Q: What does r2SCAN+U give for YbPuGe2O7 (C2)?
A: The V/N is 14.3 Å³ per atom.

Q: What does r2SCAN give for GaAlAs2 (P-4m2)?
A: The V/N is 22.8 Å³ per atom.

Task: estimate the rev-vdW-DF2 result for strontium dichloride (P-3m1).
Answer: V/N 31.6 Å³ per atom
Experimentally, SrCl2 (Fm-3m) has a volume of 28.30 Å³/atom (diffraction).

Q: What does vdW-DF3-opt2 give for Ba3Er2P4S16 (Pbcn)?
A: The V/N is 24.2 Å³ per atom.
In experiments on Ba3Er2P4S16 (Pbcn), the volume is 24.56 Å³/atom (293 K, diffraction).

Q: What does r2SCAN give for Al9P (P4/m)?
A: The V/N is 15.7 Å³ per atom.

Q: What does r2SCAN give for CsRuAgH6 (Cm)?
A: The V/N is 13.1 Å³ per atom.

Task: estimate the r2SCAN result for MgPbSn2Se4 (P2/m).
Answer: V/N 26.4 Å³ per atom

Q: What does r2SCAN give for La3Ni2Rh6Pt (R-3m)?
A: The V/N is 17.5 Å³ per atom.

Q: What does r2SCAN+rVV10 give for Bi4SnS7 (P2_1/m)?
A: The V/N is 25.4 Å³ per atom.

Q: What does r2SCAN+D3(BJ) give for hafnium trisulphide (P2_1/m)?
A: The V/N is 20.2 Å³ per atom.

Q: What does PBEsol give for Ca2MgN6C6O6 (R-3)?
A: The V/N is 10.0 Å³ per atom.

Q: What does TM give for GaAl2PAs2 (Imm2)?
A: The V/N is 21.7 Å³ per atom.

Q: What does PBEsol give for BaCaAl4O8 (Pm)?
A: The V/N is 11.3 Å³ per atom.

Q: What does PBEsol give for Zr2P2O (C2/m)?
A: The V/N is 18.1 Å³ per atom.

Task: estimate the r2SCAN result for Pb2TeO5 (C2/c).
Answer: V/N 14.8 Å³ per atom
As measured, it has a volume of 14.66 Å³/atom (diffraction).

Task: estimate the r2SCAN result for Sr2InF7 (P2_1/c).
Answer: V/N 13.9 Å³ per atom
When it is measured, the volume is 13.81 Å³/atom (diffraction).